{"formula": "FeCoGa intermetallic", "sg": "P-3m1", "xc": "r²SCAN", "ΔE_hull [meV atom⁻¹]": 75, "atomisation energy per atom [eV atom⁻¹]": 4.21, "electronic density of states at the Fermi level N(EF) [per eV per atom]": 0.44, "bare electronic specific heat coefficient γ [mJ/(mol K²)]": 3.15, "theoretical density [g/cc]": 8.54}
{"formula": "MgPdIn2 intermetallic", "sg": "Cmcm", "xc": "r²SCAN", "ΔE_hull [meV atom⁻¹]": 0.0, "atomisation energy per atom [eV atom⁻¹]": 3.09, "electronic density of states at the Fermi level N(EF) [per eV per atom]": 0.29, "bare electronic specific heat coefficient γ [mJ/(mol K²)]": 2.76, "theoretical density [g/cc]": 7.37}
{"formula": "SrRuO4F", "sg": "C2/m", "xc": "PBEsol+DMFT", "Sommerfeld coefficient [mJ/(mol K²)]": 30.765}
{"formula": "amorphous Al–Mg–Si–O (28 at.% Al, 9.5 at.% Mg, 3.7 at.% Si and 58.8 at.% O)", "xc": "r2SCAN+rVV10", "remark": "a learned potential made the glass", "vibrational entropy (300 K) [k_B per atom]": 1.66, "energy of zero-point motion [meV atom⁻¹]": 89.4}
{"formula": "VCr", "sg": "Pm-3m", "xc": "r²SCAN", "average linear CTE at 300 K [10⁻⁶/K]": 7.049, "Gruneisen gamma at 300 K": 1.633, "molar heat capacity at constant pressure and 300 K [J/(mol K)]": 45.94, "S at 298.15 K [J/(mol K)]": 47.12}
{"formula": "CaPd6Ga4 intermetallic", "sg": "P-6m2", "xc": "r²SCAN", "ΔE_hull [meV atom⁻¹]": 0.0, "atomisation energy per atom [eV atom⁻¹]": 4.22, "electronic density of states at the Fermi level N(EF) [per eV per atom]": 0.30, "bare electronic specific heat coefficient γ [mJ/(mol K²)]": 7.7, "theoretical density [g/cc]": 8.86}
{"formula": "gadolinium nickel silicide GdNi4Si", "sg": "Cmmm", "xc": "r²SCAN", "ΔE_hull [meV atom⁻¹]": 0.0, "atomisation energy per atom [eV atom⁻¹]": 5.11, "electronic density of states at the Fermi level N(EF) [per eV per atom]": 0.60, "bare electronic specific heat coefficient γ [mJ/(mol K²)]": 8.52, "theoretical density [g/cc]": 8.66}
{"formula": "CrFe5Al4", "sg": "P4/mmm", "xc": "r²SCAN", "ΔE_hull [meV atom⁻¹]": 144, "atomisation energy per atom [eV atom⁻¹]": 4.20, "electronic density of states at the Fermi level N(EF) [per eV per atom]": 0.48, "bare electronic specific heat coefficient γ [mJ/(mol K²)]": 11.4, "theoretical density [g/cc]": 5.95}
{"formula": "β-C2H2CaO4", "xc": "r2SCAN+rVV10", "vibrational entropy at 50 K [J/(mol K)]": 20.7, "vibrational entropy at 100 K [J/(mol K)]": 58.5, "vibrational entropy at 200 K [J/(mol K)]": 123.3, "vibrational entropy at 298 K [J/(mol K)]": 171.0, "vibrational entropy at 600 K [J/(mol K)]": 271.8, "vibrational entropy at 1000 K [J/(mol K)]": 362.7}
{"formula": "La2YZn2Ga2", "sg": "R-3m", "xc": "r²SCAN", "ΔE_hull [meV atom⁻¹]": 92, "atomisation energy per atom [eV atom⁻¹]": 3.44, "electronic density of states at the Fermi level N(EF) [per eV per atom]": 0.71, "bare electronic specific heat coefficient γ [mJ/(mol K²)]": 11.69, "theoretical density [g/cc]": 6.69}
{"formula": "L12 Ni3Sn", "xc": "PBEsol+DMFT", "Sommerfeld coefficient [mJ/(mol K²)]": 9.132, "lab value": "Ni3Sn (P63/mmc): Sommerfeld coefficient = 9 mJ/(mol K²) (from the heat capacity, on a polycrystal)"}
{"formula": "As2 Mn1 S4", "sg": "C2/m", "xc": "r2SCAN+rVV10", "isochoric heat capacity CV at T = 50 K [J/(mol K)]": 45.5, "isochoric heat capacity CV at T = 100 K [J/(mol K)]": 99.4, "isochoric heat capacity CV at T = 200 K [J/(mol K)]": 147.0, "isochoric heat capacity CV at T = 298 K [J/(mol K)]": 161.0, "isochoric heat capacity CV at T = 600 K [J/(mol K)]": 170.8, "isochoric heat capacity CV at T = 1000 K [J/(mol K)]": 173.6}
{"formula": "titanium vanadium molybdenum oxide TiV2MoO6", "sg": "R3", "xc": "r2SCAN+U", "isochoric heat capacity CV at T = 50 K [J/(mol K)]": 15, "isochoric heat capacity CV at T = 100 K [J/(mol K)]": 62, "isochoric heat capacity CV at T = 200 K [J/(mol K)]": 146, "isochoric heat capacity CV at T = 298 K [J/(mol K)]": 190, "isochoric heat capacity CV at T = 600 K [J/(mol K)]": 232, "isochoric heat capacity CV at T = 1000 K [J/(mol K)]": 243}
{"formula": "Cu1 O2 S1 Sr2", "sg": "Immm", "xc": "PBEsol+DMFT", "Sommerfeld coefficient [mJ/(mol K²)]": 1.920}
{"formula": "CrRh4 intermetallic", "sg": "I4/m", "case": "-0.5% uniaxial strain along [100]", "xc": "PBEsol+DMFT", "Sommerfeld coefficient [mJ/(mol K²)]": 32.520}
{"formula": "calcium lanthanum nickel carbide CaLaNi8C2", "sg": "P6/mmm", "xc": "r²SCAN", "ΔE_hull [meV atom⁻¹]": 14, "atomisation energy per atom [eV atom⁻¹]": 5.07, "electronic density of states at the Fermi level N(EF) [per eV per atom]": 0.65, "bare electronic specific heat coefficient γ [mJ/(mol K²)]": 18.4, "theoretical density [g/cc]": 7.58}
{"formula": "Cs3LiPu2Br9", "sg": "P-3m1", "xc": "r2SCAN+rVV10", "ΔE_hull [meV atom⁻¹]": 0.0, "atomisation energy per atom [eV atom⁻¹]": 3.63, "electronic density of states at the Fermi level N(EF) [per eV per atom]": 0.40, "bare electronic specific heat coefficient γ [mJ/(mol K²)]": 14.2, "theoretical density [g/cc]": 4.95, "ΔEf with SOC [eV atom⁻¹]": -1.949}
{"formula": "Mg5NbRh6", "sg": "Cmmm", "xc": "r²SCAN", "ΔE_hull [meV atom⁻¹]": 0.0, "atomisation energy per atom [eV atom⁻¹]": 4.56, "electronic density of states at the Fermi level N(EF) [per eV per atom]": 0.39, "bare electronic specific heat coefficient γ [mJ/(mol K²)]": 11.2, "theoretical density [g/cc]": 7.72}
{"formula": "TaNb2In", "sg": "Cmmm", "xc": "r²SCAN", "ΔE_hull [meV atom⁻¹]": 52, "atomisation energy per atom [eV atom⁻¹]": 5.83, "electronic density of states at the Fermi level N(EF) [per eV per atom]": 0.83, "bare electronic specific heat coefficient γ [mJ/(mol K²)]": 7.80, "theoretical density [g/cc]": 10.6, "ΔEf with SOC [eV atom⁻¹]": -0.025}
{"formula": "Ru2O3", "sg": "Cmcm", "case": "on the lattice of Fe2O3", "xc": "PBEsol+DMFT", "Sommerfeld coefficient [mJ/(mol K²)]": 25.440}
{"formula": "V2CrSi", "sg": "Ama2", "xc": "r²SCAN", "ΔE_hull [meV atom⁻¹]": 0.0, "atomisation energy per atom [eV atom⁻¹]": 4.81, "electronic density of states at the Fermi level N(EF) [per eV per atom]": 0.46, "bare electronic specific heat coefficient γ [mJ/(mol K²)]": 4.28, "theoretical density [g/cc]": 6.19}
{"formula": "Ba6AuZn5 intermetallic", "sg": "Cmmm", "xc": "r²SCAN", "ΔE_hull [meV atom⁻¹]": 40, "atomisation energy per atom [eV atom⁻¹]": 2.17, "electronic density of states at the Fermi level N(EF) [per eV per atom]": 0.81, "bare electronic specific heat coefficient γ [mJ/(mol K²)]": 22.9, "theoretical density [g/cc]": 5.57, "ΔEf with SOC [eV atom⁻¹]": -0.252}
{"formula": "MgTiIr4Zn2 intermetallic", "sg": "P4/mmm", "xc": "r²SCAN", "ΔE_hull [meV atom⁻¹]": 31, "atomisation energy per atom [eV atom⁻¹]": 5.28, "electronic density of states at the Fermi level N(EF) [per eV per atom]": 0.34, "bare electronic specific heat coefficient γ [mJ/(mol K²)]": 6.40, "theoretical density [g/cc]": 14.36, "ΔEf with SOC [eV atom⁻¹]": -0.526}
{"formula": "amorphous GeAsTeS (atomic ratio Ge:As:Te:S = 24:30:26:20)", "xc": "r2SCAN+rVV10", "remark": "a learned potential made the glass", "vibrational entropy (300 K) [k_B per atom]": 4.73, "energy of zero-point motion [meV atom⁻¹]": 28.9}
{"formula": "SrRhNiGa2 intermetallic", "sg": "I-4m2", "case": "(100) slab, 6.2 Å film", "xc": "PBEsol+DMFT", "Sommerfeld coefficient [mJ/(mol K²)]": 7.435}
{"formula": "Pu3Au4Al2 intermetallic", "sg": "C2/m", "xc": "r²SCAN", "ΔE_hull [meV atom⁻¹]": 0.0, "atomisation energy per atom [eV atom⁻¹]": 4.07, "electronic density of states at the Fermi level N(EF) [per eV per atom]": 0.83, "bare electronic specific heat coefficient γ [mJ/(mol K²)]": 17.73, "theoretical density [g/cc]": 13.17, "ΔEf with SOC [eV atom⁻¹]": -0.673}
{"formula": "SrCa3Pd intermetallic", "sg": "Pmn21", "xc": "r2SCAN+rVV10", "ΔE_hull [meV atom⁻¹]": 44, "atomisation energy per atom [eV atom⁻¹]": 2.88, "electronic density of states at the Fermi level N(EF) [per eV per atom]": 0.64, "bare electronic specific heat coefficient γ [mJ/(mol K²)]": 7.55, "theoretical density [g/cc]": 2.72}
{"formula": "Ba2Mg5In3", "sg": "P-4m2", "xc": "r²SCAN", "ΔE_hull [meV atom⁻¹]": 86, "atomisation energy per atom [eV atom⁻¹]": 2.24, "electronic density of states at the Fermi level N(EF) [per eV per atom]": 0.52, "bare electronic specific heat coefficient γ [mJ/(mol K²)]": 12.3, "theoretical density [g/cc]": 4.02}
{"formula": "RhGe", "sg": "Pnma", "xc": "PBEsol+DMFT", "Sommerfeld coefficient [mJ/(mol K²)]": 2.456, "lab value": "Sommerfeld coefficient = 3.54 mJ/(mol K²) (below 6 K, from the heat capacity, on a polycrystal)"}
{"formula": "Ta5Sn intermetallic", "case": "(010)-cut slab, about 14 Å thick ({110} on the underlying cubic axes), with Nb for the outermost Ta", "xc": "PBEsol+DMFT", "Sommerfeld coefficient [mJ/(mol K²)]": 16.680}
{"formula": "SrAu3In3", "sg": "Pmmn", "xc": "r²SCAN", "vibrational entropy at 50 K [J/(mol K)]": 74.2, "vibrational entropy at 100 K [J/(mol K)]": 163.8, "vibrational entropy at 200 K [J/(mol K)]": 275.8, "vibrational entropy at 298 K [J/(mol K)]": 343.0, "vibrational entropy at 600 K [J/(mol K)]": 464.1, "vibrational entropy at 1000 K [J/(mol K)]": 553.0}
{"formula": "amorphous Sn75W15In10 oxide", "xc": "r2SCAN+rVV10", "remark": "a learned potential made the glass", "vibrational entropy (300 K) [k_B per atom]": 2.38, "energy of zero-point motion [meV atom⁻¹]": 69.9}